Calculated properties

Calculations on Ga4TeS3Se2 [Cm, No. 8] with HSE06 hybrid DFT yield a computed Eg of 2.7 eV.
With SCAN, we obtain for pyrochlore Ca2Ta2O7 a computed Eg of 2.7 eV.
With r2SCAN meta-GGA, we obtain for BaRh5P3 [Cmcm, No. 63] a computed Eg of 0.0 eV.
With SOGGA, we obtain for Co2PtNi [Amm2, No. 38] ((100) biaxial strain, ε = -1.5%) a computed Eg of 0.0 eV.
Calculations on La5Ge3N9 [Aea2, No. 41] with r2SCAN meta-GGA yield a computed Eg of 2.4 eV.
Calculations on C10H8P3O6V [C2, No. 5] with RS-DDH yield a computed Eg of 1.4 eV.
Calculations on Sr2B2O5 [Immm] with HSE06 hybrid DFT yield a computed Eg of 4.8 eV.
With DFT (PBEsol), we obtain for MgZn2Ir [Fm-3m, No. 225] a computed Eg of 0.0 eV.
Calculations on NbMo2Tc3 [P-3m1, No. 164] with r²SCAN+rVV10 yield a computed Eg of 0.0 eV.
Experiment gives Ag2MoO4 (Fd-3m) an optical gap of 3.38 eV (the highest of five samples, the lowest being 3.30 eV, at an unstated temperature, by diffuse reflectance, on a powder). With HSE06 hybrid DFT, we obtain for Ag2MoO4 [Fd-3m] a computed Eg of 3.6 eV.
With HSE06 hybrid DFT, we obtain for BaBe2H6 [C2/c, No. 15] a computed Eg of 3.6 eV.
Calculations on K2Cu2USe4 [C2/m, No. 12] with HSE06 hybrid DFT yield a computed Eg of 1.7 eV.
Calculations on SbBr3 [P-1, No. 2] with HSE06+D3(BJ) yield a computed Eg of 3.5 eV.
With DD-RSH-CAM with spin-orbit coupling, we obtain for Mg2CdSe3 [Cmc21, No. 36] a computed Eg of 3.6 eV.
With HSE06 hybrid DFT, we obtain for Na3Ho3TeS8 [R-3m, No. 166] (remark: 4f levels left out) a computed Eg of 2.4 eV.
Calculations on Na6PuO6 [R-3, No. 148] with HSE06 hybrid DFT yield a computed Eg of 2.7 eV.
With r2SCAN meta-GGA, we obtain for PbHf24Si7O64 [P-42m] a computed Eg of 3.7 eV.
Calculations on Ba2SrLa3N3O3 [Cm] with RS-DDH yield a computed Eg of 2.5 eV.
Calculations on Hg2SnGeP4 [I-4] (on the lattice of Hg2SnGeAs4) with SCAN+rVV10 yield a computed Eg of 0.0 eV.
Calculations on GdScO2 [R-3m, No. 166] (pressurized to 4 GPa) with DFT (PBEsol) yield a computed Eg of 0.0 eV.
With HSE06 hybrid DFT, we obtain for Mg2Sb [I4/mmm, No. 139] a computed Eg of 0.0 eV.
Calculations on the (100) surface of Nb2S [P4/nmm] (6.7 Å film) with DFT (PBEsol) yield a computed Eg of 0.0 eV.
Calculations on a thin film exposing the (001) face of Ti5Ru6As (~13 Å thick, indexed on the ordered crystal's axes, outermost Ti replaced by Mn) with HSE06 hybrid DFT yield a computed Eg of 0.0 eV.
Measurements on GdAlO3 (Pnma) find an optical gap of 7.08 eV (host exciton energy). Calculations on GdAlO3 perovskite with HSE06 hybrid DFT yield a computed Eg of 6.8 eV.